| Crystal | Symmetry | Theory | Result | lab value |
|---|---|---|---|---|
| CsSbS2 | P21/c | r2SCAN+rVV10 | C<sub>V</sub>,m at 50 K 48.4 J/(mol K); C<sub>V</sub>,m at 100 K 71.6 J/(mol K); C<sub>V</sub>,m at 200 K 89.2 J/(mol K); C<sub>V</sub>,m at 298 K 94.4 J/(mol K); C<sub>V</sub>,m at 600 K 98.4 J/(mol K); C<sub>V</sub>,m at 1000 K 99.2 J/(mol K) | - |
| Ga<sub>2</sub>Ru | #70 | DFT (r2SCAN) | C<sub>V</sub>,m at 50 K 15.9 J/(mol K); C<sub>V</sub>,m at 100 K 44.1 J/(mol K); C<sub>V</sub>,m at 200 K 64.5 J/(mol K); C<sub>V</sub>,m at 298 K 69.9 J/(mol K); C<sub>V</sub>,m at 600 K 73.5 J/(mol K); C<sub>V</sub>,m at 1000 K 74.4 J/(mol K) | heat capacity 72.15 J/(mol K) (polycrystal, 300 K, laser flash) |
| Cd2BeO3 | Cmc21 | r2SCAN, harmonic, at constant volume | harmonic phonon specific heat C<sub>ph</sub> at 298 K using the r2SCAN functional 112.8 J/(mol K) | - |
| Ni3Pt | I4/mmm | DFT (r2SCAN) | C<sub>p</sub>(300 K) 98.8 J/(mol K); specific heat (300 K) 0.266 J g⁻¹ K⁻¹; C<sub>el</sub> 3.2 J/(mol K) | - |
| ZnPd<sub>8</sub>V<sub>2</sub> | #12 | DFT (r2SCAN) | ΔE<sub>hull</sub> 41 meV atom⁻¹; cohesive energy E<sub>c</sub> 4.26 eV per atom; total DOS at the Fermi energy 0.70 per eV per atom; bare electronic specific heat coefficient γ 18.3 mJ/(mol K²); density ρ 10.55 g/cc | - |
| NpNiTlS<sub>3</sub> | #11 | DFT (r2SCAN) | ΔE<sub>hull</sub> 31 meV atom⁻¹; cohesive energy E<sub>c</sub> 4.50 eV per atom; total DOS at the Fermi energy 0.20 per eV per atom; bare electronic specific heat coefficient γ 2.82 mJ/(mol K²); density ρ 6.55 g/cc; ΔE<sub>f</sub> with SOC -1.131 eV per atom | - |
| Al<sub>2</sub>AgLa<sub>2</sub> | #12 | DFT (r2SCAN) | ΔE<sub>hull</sub> 47 meV atom⁻¹; cohesive energy E<sub>c</sub> 3.99 eV per atom; total DOS at the Fermi energy 0.74 per eV per atom; bare electronic specific heat coefficient γ 8.75 mJ/(mol K²); density ρ 5.57 g/cc | - |
| Cr<sub>3</sub>Mg<sub>3</sub>O<sub>8</sub> | #166 | r2SCAN+U | ΔE<sub>hull</sub> 19 meV atom⁻¹; total DOS at the Fermi energy 0.12 per eV per atom; bare electronic specific heat coefficient γ 4.1 mJ/(mol K²); density ρ 4.09 g/cc | - |
| CoLi<sub>4</sub>TeO<sub>6</sub> | #5 | harmonic phonons (r2SCAN, with PBEsol+U's Born charges) | vibrational entropy S<sub>vib</sub> at 298 K (r2SCAN) 206 J/(mol K); harmonic phonon specific heat C<sub>ph</sub> at 298 K using the r2SCAN functional 228 J/(mol K); maximum Γ-point phonon frequency ω<sub>max</sub> (r²SCAN, no non-analytic term correction) 661 1/cm; wavenumber of the largest imaginary mode at the r²SCAN level (written as negative, 0 if absent) 0 1/cm; r2SCAN wavenumber of the lowest Γ-point optical phonon (negative when imaginary) 114 1/cm; phonon DOS centroid (r2SCAN) 366 1/cm | - |
| Y3MgCu8 | R3m | DFT (r2SCAN) | ΔE<sub>hull</sub> 62 meV atom⁻¹; cohesive energy E<sub>c</sub> 3.94 eV per atom; total DOS at the Fermi energy 0.61 per eV per atom; bare electronic specific heat coefficient γ 17.2 mJ/(mol K²); density ρ 6.86 g/cc | - |
| CrCu<sub>2</sub>S<sub>4</sub> | #111 | r2SCAN+rVV10 | C<sub>V</sub>,m at 50 K 35.7 J/(mol K); C<sub>V</sub>,m at 100 K 79.1 J/(mol K); C<sub>V</sub>,m at 200 K 130.9 J/(mol K); C<sub>V</sub>,m at 298 K 151.2 J/(mol K); C<sub>V</sub>,m at 600 K 168.0 J/(mol K); C<sub>V</sub>,m at 1000 K 172.2 J/(mol K) | - |
| Ga<sub>2</sub>Mg<sub>2</sub>Se<sub>5</sub> | #164 | r2SCAN+rVV10 | phonon entropy at 50 K 36.9 J/(mol K); phonon entropy at 100 K 108.9 J/(mol K); phonon entropy at 200 K 226.8 J/(mol K); phonon entropy at 298 K 308.7 J/(mol K); phonon entropy at 600 K 459.9 J/(mol K); phonon entropy at 1000 K 573.3 J/(mol K) | - |
| SnSiS<sub>4</sub> | #82 | DFT (r2SCAN) | frequency of the lowest Γ-point optical mode (negative values denote imaginary frequencies) 95.74 1/cm; α<sub>V</sub>/3 (300 K) 11.88 ppm/°C; Grüneisen γ(300 K) 0.511; constant-pressure heat capacity (Cp) at 300 K 129.06 J/(mol K); S at 298.15 K 168.72 J/(mol K) | - |
| Au<sub>2</sub>CoSc<sub>3</sub> | #123 | DFT (r2SCAN) | ΔE<sub>hull</sub> 10 meV atom⁻¹; cohesive energy E<sub>c</sub> 4.62 eV per atom; total DOS at the Fermi energy 0.56 per eV per atom; bare electronic specific heat coefficient γ 7.98 mJ/(mol K²); density ρ 8.95 g/cc; ΔE<sub>f</sub> with SOC -0.703 eV per atom | - |
| PdRhMgGe | #216 | DFT (r2SCAN) | ΔE<sub>hull</sub> 104 meV atom⁻¹; cohesive energy E<sub>c</sub> 4.32 eV per atom; total DOS at the Fermi energy 0.65 per eV per atom; bare electronic specific heat coefficient γ 6.12 mJ/(mol K²); density ρ 8.78 g/cc | - |
| NbSrS<sub>3</sub> | #221 | PBEsol+DMFT | electronic specific heat coefficient 3.965 mJ/(mol K²) | - |